Simulation summary

Task: estimate the HSE06 result for tetragonal Br4GeRb2 [I4/mmm, #139].
Answer: calculated lowest direct bandgap 1.55 eV

Q: What does r²SCAN+D4 give for triclinic As4I2S5 [P1, #1]?
A: The magnetic moment per atom is 0.00 Bohr magnetons per atom.

Q: What does r2SCAN give for cubic Ba2GaO6Ta [Fm-3m, #225]?
A: The density is 7.88 g/cm^3, the decomposition energy (negative if stable) is -13 meV/atom and the cohesion energy is 6.20 eV per atom.

Task: estimate the r2SCAN result for Ti2Mo5S13 [R3].
Answer: magnetic moment per atom 0.00 Bohr magnetons per atom

Task: estimate the MACE-MPA-0 (machine-learned potential) result for rhombohedral GaInO3 [R-3, #148].
Answer: cell volume per atom 11.5 Å^3/atom
In experiments on GaInO3 (P63/mmc), the volume is 11.42 Å³/atom (diffraction).

Q: What does r2SCAN give for orthorhombic Ni3Sn [Pmmn, #59]?
A: The enthalpy of formation is -0.12 eV per atom.
As measured, Ni3Sn (P63/mmc) has a formation enthalpy of -93.8 kJ/mol, or -0.243 eV per atom.

Q: What does HSE06@PBE give for rhombohedral sodium azide (+2% uniaxial strain along [0001])?
A: The calculated energy band gap is 5.21 eV.

Q: What does PBEsol give for K2Te [Fm-3m]?
A: The G_H is 7.00 GPa, the isotropic Young's modulus in the Voigt–Reuss–Hill (VRH) scheme is 18.13 GPa, the stiffness matrix element C11 is 24.59 GPa, the stiffness matrix element C12 is 9.90 GPa and the stiffness matrix element C44 is 6.77 GPa.

Q: What does LAK give for Cr3Si-type PtTi3 (remark: doubtful: it includes the strain energy of another functional's geometry)?
A: The enthalpy of formation is -0.64 eV per atom.

Task: estimate the LDA result for cubic strontium difluoride [Fm-3m, #225] (remark: without LO-TO splitting).
Answer: highest Γ-point phonon frequency 301 cm^-1
Experiment gives it a highest zone-centre phonon of 383 cm⁻¹ (fluorite, 300 K).

Q: What does r2SCAN give for monoclinic Ge5Li4O12 [C2/c, #15]?
A: The cell volume per atom is 9.6 Å^3/atom.
As measured, Ge5Li4O12 (P-1) has a volume of 9.88 Å³/atom (diffraction).

Q: What does revPBE give for the rock-salt potassium hydride (001) surface (5.6 Å film) (remark: doubtful: it includes the strain energy of another functional's geometry)?
A: The surface energy per unit area is 0.08 J/m^2.

Task: estimate the EAM (force field) result for AgAl [P3m1] (remark: doubtful: it relaxed to a cell whose proportions differ from the given one's by over 8%).
Answer: cell volume per atom 16.9 Å^3/atom
When AgAl (R-3m) is measured, the volume is 17.18 Å³/atom (diffraction).

Task: estimate the r2SCAN result for Ba [Im-3m] (-2.4% uniaxial strain along [111]).
Answer: density of electronic states g(E) within roughly 0.2 eV on either side of the Fermi level 1.229 states/eV per atom, Fermi-surface average of v_F 3.982 10⁵ m/s, direction-averaged Drude plasma frequency 2.937 eV, ħω_p,ab 2.971 eV, intraband plasma frequency ω_p (E ∥ c) 2.866 eV and ⟨ρλ⟩ (orientational average) 25.17 10⁻¹⁶ Ω m²

Q: What does r2SCAN give for monoclinic AgF4Na2 [P2_1/c, #14]?
A: The density is 4.03 g/cm^3, the decomposition energy (negative if stable) is -13 meV/atom and the cohesion energy is 3.49 eV per atom.

Q: What does optB86b-vdW give for zinc-blende SiGe [F-43m] (at 1.5 GPa)?
A: The hole effective mass m_h* harmonically averaged over directions is 0.150 m0.